Calculated properties

Crystal; Space group; System; Method; Remark; Result; measured
NbRh2Zn; I4/mmm, #139; -; r2SCAN meta-GGA; -; bulk elastic modulus 226 GPa; -
calcium zinc oxysulfide; P6_3mc, #186; -; GW (G₀W₀@r2SCAN); -; "calculated Eg^dir 4.56 eV; VBM quasiparticle weight Z 0.79; QP weight at the CBM 0.82; calculated SOC-corrected band gap 4.54 eV; calculated minimum direct band gap with spin-orbit coupling 4.54 eV"; band gap 4.27 eV (powder, diffuse reflectance), band gap 3.7 eV (experimental value quoted from Sambrook et al. 2007)
amorphous Al0.6Si0.4O1.24N0.31 on 4H-SiC; -; -; dielectric-dependent PBE0; a learned potential made the glass; calculated forbidden gap width of the dielectric 6.672 eV; -
indium monosulfide; R3m, #160; -; HSE06 with spin–orbit coupling; -; intrinsic carrier concentration at 900 K 8.5e+14 cm^-3; -
BCo4U; P6/mmm, #191; -; r2SCAN meta-GGA; -; net spin moment μS from a spin-orbit calculation 1.62 μB per formula unit; -
BSe2Ta2; R-3m, #166; free-standing 2D crystal, 2 ML; rev-vdW-DF2; -; electron work function 5.31 eV; -
Al4Mo3W2; P-3m1, #164; -; HSE06 hybrid DFT; doubtful: it includes the strain energy of another functional's geometry; enthalpy of formation 0.09 eV per atom; -
Ni5RhZn4; P4/mmm, #123; -; r2SCAN with spin–orbit coupling; -; spin-only magnetisation 0.20 T; -
manganese ferrocyanide; P-31m, #162; -; r2SCAN meta-GGA; -; "average Mn Bader charge 1.58 e; average Fe Bader charge 1.05 e; average C Bader charge 0.89 e; average N Bader charge -1.60 e"; -
CrHfP; Pnma, #62; -; r2SCAN meta-GGA; -; "elastic tensor component C11 309 GPa; elastic tensor component C12 117 GPa; elastic tensor component C13 58.4 GPa; elastic tensor component C22 285 GPa; elastic tensor component C23 96.7 GPa; elastic tensor component C33 292 GPa"; -
GeNbRh; Pnma, #62; -; r2SCAN meta-GGA; -; "imaginary part of the interband dielectric function at 3 eV 19; imaginary part of the interband dielectric function at 5 eV 11"; -
Rb2HgSe; Fm-3m; -; r2SCAN+rVV10 shifted to the HSE06 gap; -; "direct-transition absorption onset at α = 10 × 10⁴ cm⁻¹ 2.86 eV; direct absorption coefficient at 589 nm 0.00 per μm; ideal solar cell efficiency for a 0.5 μm thick absorber with direct absorption only 6.5 %"; -
Ba4CoNbO8; Cmmm, #65; -; r2SCAN+U; without LO-TO splitting; highest-frequency Γ mode without LO–TO splitting 738 cm-1; -
wurtzite ZnO; P63mc; Ag on Zn's site next to F on O's site; r2SCAN meta-GGA; -; transition level ε(+/0) measured from the VBM 0.10 eV; -
La4Pd3Si; Pmm2, #25; -; r2SCAN meta-GGA; -; "imaginary part of the interband dielectric function at 3 eV 11; imaginary part of the interband dielectric function at 5 eV 6.7"; -
CuFeLaMgO6; Pc, #7; (010) face, terminated by 2 O over MgO; r2SCAN meta-GGA; -; "energy of occupied surface states above the valence band maximum 0.17 eV; directionally averaged tensile surface stress 1.4 N/m"; -